Calculated properties

A sheet of Ge2Bi3SbTe8 (Pm) (1 layer) was studied in rev-vdW-DF2 (remark: doubtful), where its energy of cleavage equals 0.33 J/m^2.
Within DFT (r2SCAN), FeMnLu (No. 164) is found to have an enthalpy of formation of -0.04 eV per atom.
rock-salt RbBr (Fm-3m) was studied in DFT (PBEsol), where its isotropic shear modulus μ (Hill approximation) equals 6.95 GPa, its isotropic Young's modulus in the Voigt–Reuss–Hill (VRH) scheme equals 17.86 GPa, its elastic stiffness constant C<sub>11</sub> equals 33.42 GPa, its elastic stiffness constant C<sub>12</sub> equals 4.15 GPa, its elastic stiffness constant C<sub>44</sub> equals 4.00 GPa and its highest Γ-point phonon frequency of the simulation cell equals 89.57 1/cm. As measured, it has a shear modulus of 6.46 GPa (rock salt, single crystal, 295 K, Hill average of single-crystal constants, ultrasonic pulse), a Young's modulus of 16.71 GPa (NaCl structure, polycrystal, 298 K, Voigt-Reuss-Hill average of single-crystal constants, from single-crystal elastic constants), a C11 of 31.52 GPa (cubic, single crystal, 300 K), a C12 of 4.8 GPa (NaCl type, single crystal, 298 K) and a C44 of 3.8 GPa (295 K).
Within DFT (r2SCAN), Ni<sub>3</sub>CrB<sub>5</sub> (No. 63) is found to have a V/N of 7.9 Å3/atom.
Within DFT (r2SCAN), beta-tin silicon is found to have a V/N of 15.3 Å3/atom. In experiments on Si (Fd-3m), the volume is 20.02 Å³/atom (diffraction).
Within DFT (PBEsol), ZnLiKS<sub>2</sub> (No. 119) is found to have a static ε<sub>r</sub> of 10.5.
GaSrGeH (No. 156) was studied in PW91, where its V/N equals 19.8 Å3/atom.
Within DFT (r2SCAN), Ca6Sn2ON (Fm-3m) is found to have a V/N of 22.8 Å3/atom.
A sheet of In4Ga2Se5S (Cm) (2 layers) was studied in PET-MAD-S 1.6+D3(BJ) (machine-learned potential), where its energy of cleavage equals 0.30 J/m^2.
Within DFT (PBEsol), Sn2STe (Cm) is found to have a unit-cell parameter a of 7.382 Å, a lattice parameter b of 4.262 Å, a unit-cell parameter c of 7.317 Å, a ρ of 6.082 g/cm3, a ⟨d<sub>NN</sub>⟩ of 2.943 Å and a cell angle beta (conventional cell) of 109.6 °.
Within PET-OMAD-S+D3(BJ) (machine-learned potential), an atomically thin sheet of In<sub>3</sub>Se<sub>2</sub>S (No. 8) (thickness 1 layer) is found to have an energy of cleavage of 0.49 J/m^2.
Within r2SCAN+U+rVV10, iron(II) fluoride (FeF<sub>2</sub>) (No. 12) is found to have a V/N of 12.0 Å3/atom. In experiments on FeF2 (P42/mnm), the volume is 12.17 Å³/atom (diffraction).
Within r2SCAN+U, Li2MnSn3O8 (P21/c) is found to have a highest magnetic moment on any atom of 4.11 μ_B, a volume magnetization μ<sub>0M</sub> of 0.00 T and an energy of the lowest non-ferromagnetic order relative to the ferromagnetic state of -17 meV per magnetic atom.
Within r2SCAN+rVV10, for one domain at 0 K, KSbP2Se6 (P21) is found to have a magnitude of the longitudinal piezoelectric coefficient d<sub>33</sub> along c of 0.0 pC/N.
BaSnV2O8 (C2/m) was studied in DFT (r2SCAN), where its magnetic moment per atom equals 0.00 μB/atom.
Ru<sub>4</sub>ThCsAs<sub>4</sub> (No. 123) was studied in DFT (PBE), where its magnetic moment per atom equals 0.00 μB/atom.
Within DFT (r2SCAN), YSbSe (No. 129) is found to have a V/N of 25.4 Å3/atom.
Mn<sub>4</sub>O<sub>5</sub> (No. 11) was studied in DFT (r2SCAN), where its ρ equals 4.93 g/cm3 and its cohesive energy equals 5.02 eV per atom.
antiperovskite InTi<sub>3</sub>C (at the lattice parameters of Ti<sub>3</sub>AlC) was studied in DFT (PBEsol), where its lowest optical phonon frequency at Γ (imaginary shown as negative) equals 177.7 1/cm, its dimensionless electron–phonon coupling λ<sub>el</sub>-ph equals 0.259 and its electron mean free path λ (300 K) equals 4.351 nm.
LiN (P6/m) was studied in DFT (r2SCAN), where its ρ equals 1.68 g/cm3, its energy relative to competing phases equals 49 meV/atom, its cohesive energy equals 3.52 eV per atom and its total DOS at the Fermi energy equals 0.28 per eV per atom.
KAg2PS4 (I-42m) was studied in B3LYP, where its calculated band gap equals 2.62 eV. Experimentally, it has an optical gap of 2.92 eV (at an unstated temperature, from a Tauc plot).
Within DFT (r2SCAN), BeRe<sub>2</sub>B (No. 38) is found to have a magnetic moment per atom of 0.00 μB/atom.
Co<sub>4</sub>KO<sub>8</sub> (No. 160) (double counting: fixed, kelvin: 600) was studied in PBEsol+DMFT at 600 K with a fixed double counting, where its spectral weight on magnetic ions normalised to the total at the poorer edge of the DMFT energy gap, assigned 0 if there is no gap or a broad band sets it equals 0.0 %.
Within DFT (r2SCAN), EuHfO3 (R-3c) is found to have an enthalpy of formation of -3.61 eV per atom.